Mn2B in I4/mcm
functional: PBE
bulk elastic modulus: 251 GPa

TiTa2Ge2Si4 in C2
functional: PBE
lattice parameter along the a axis: 4.842 Å
length of lattice vector b: 8.410 Å
unit cell dimension c: 6.679 Å
mass density: 8.150 g cm⁻³
mean nearest-neighbour distance: 2.595 Å
interaxial angle β in the conventional cell: 90.11 °

Mg2MnH7 in Pmmn
functional: r2SCAN
mean atomic volume: 7.2 Å^3/atom

LiPmO2 in P4/mmm
functional: r2SCAN
mass density: 6.41 g cm⁻³

BaMgPH in P4/nmm
functional: r2SCAN
formation energy: -0.97 eV atom⁻¹

MgCu2S2 in I4/mmm
functional: PBEsol
mean atomic volume: 15.2 Å^3/atom

YFe2Br in P-3m1
functional: r²SCAN+rVV10
computed VBM–CBM gap: 0.00 eV

Sc3B5C in P-62m
functional: r²SCAN+rVV10
mass density: 3.86 g cm⁻³
decomposition energy ΔEd (compound minus competing phases): -12 meV/atom
energy of cohesion: 6.64 eV atom⁻¹
Fermi-level density of states: 0.26 per eV per atom

cubic indium(III) phosphide(110) slab in F-43m, film thickness 8.3 Å
functional: HSE06@PBE
surface electron affinity χ: 3.68 eV
expt.: surface electron affinity = 4.38 eV (single crystal, (110) face, photoelectric threshold minus gap)

Mn2RhPd in Fm-3m
functional: r2SCAN
remark: the magnetic order is undecided
maximum atomic magnetic moment μ_max: 4.03 μB
magnetization: 1.86 T
unsigned degree of spin polarisation at EF: 16 %
energy advantage of parallel spin alignment over the best alternative arrangement: 1 meV per magnetic atom

CuTaO3 in C2/m
functional: r2SCAN
mass density: 7.07 g cm⁻³
decomposition energy ΔEd (compound minus competing phases): 40 meV/atom
energy of cohesion: 6.35 eV atom⁻¹

Cu3Pt in Fm-3m
functional: PET-OMAD-S (machine-learned potential)
mean atomic volume: 12.4 Å^3/atom

SrMn3O6 in P-31m
functional: r2SCAN
mass density: 4.55 g cm⁻³
energy of cohesion: 5.11 eV atom⁻¹

LiFeO(SO4) in Pnma
functional: r²SCAN+U
maximum atomic magnetic moment μ_max: 3.81 μB
magnetization: 0.00 T
energy advantage of parallel spin alignment over the best alternative arrangement: -144 meV per magnetic atom

ringwoodite (magnesium orthosilicate), at 7.5 GPa
functional: revTPSS
mean atomic volume: 9.1 Å^3/atom
expt.: Mg2SiO4 (Fd-3m) at ambient pressure: volume = 9.36 Å³/atom (diffraction)

Mn2FeTe3 in Pmmn
functional: r²SCAN+rVV10
mean atomic volume: 27.8 Å^3/atom

Na4P2S7 in Fmm2
functional: HSE06
computed VBM–CBM gap: 3.45 eV

HgCdTe2 in Cmmm
functional: r²SCAN+rVV10
mass density: 6.45 g cm⁻³
energy of cohesion: 2.05 eV atom⁻¹

HgZn2Te3 in P63mc
functional: PBE+D3(BJ)
directionally averaged hole effective mass (harmonic mean): 0.117 m₀

Mg2Zr2S5 in P-3m1
functional: PBE
mass density: 3.54 g cm⁻³
decomposition energy ΔEd (compound minus competing phases): 119 meV/atom
energy of cohesion: 4.85 eV atom⁻¹
Fermi-level density of states: 0.53 per eV per atom

lithium iodide in Fm-3m
functional: LDA
mean atomic volume: 24.4 Å^3/atom
expt.: volume = 27.00 Å³/atom (diffraction)

OsBi2 in Pnnm
functional: HSE06
formation energy: 0.31 eV atom⁻¹

MgCdZnO3 in P3m1, -3% biaxial strain parallel to (0001)
functional: LDA (VWN)
directionally averaged hole effective mass (harmonic mean): 1.019 m₀

PmIr2P2 in P3121
functional: r2SCAN
remark: 4f moments left out
net spin moment: 0.00 μB per atom

AlPO4 in I-4
functional: PBEsol
lowest q = 0 optical phonon frequency ν_opt (minus sign if imaginary): 112.6 cm-1

K2CuAuI4 in Fmm2
functional: r²SCAN+rVV10
mass density: 4.76 g cm⁻³
energy of cohesion: 2.80 eV atom⁻¹

Na2AuP in Cmcm
functional: HSEsol
formation energy: -0.49 eV atom⁻¹

rhombohedral perovskite potassium niobium oxide
functional: PBE
net spin moment: 0.00 μB per atom

NaMn2FeO4 in I-42m
functional: r2SCAN
maximum atomic magnetic moment μ_max: 3.85 μB
magnetization: 0.57 T
energy advantage of parallel spin alignment over the best alternative arrangement: -330.5 meV per magnetic atom

lithium cobalt silicate in I-4, double counting: following, kelvin: 1200
functional: PBEsol+DMFT at 1200 K, paramagnetic
DMFT-calculated electronic gap of the paramagnet: 5.0 eV
largest persistent on-site moment along one axis in the paramagnetic DMFT solution: 2.9 μB
largest instantaneous local magnetic moment along one axis from DMFT: 2.90 μB

BiSbTe3 in R3m, 2D slab, 2-layer slab
functional: PBEsol+D3(BJ)
remark: doubtful
surface electron affinity χ: 4.51 eV

Li3Fe2Si2O8 in P1
functional: r²SCAN+U
mass density: 3.20 g cm⁻³
decomposition energy ΔEd (compound minus competing phases): 68 meV/atom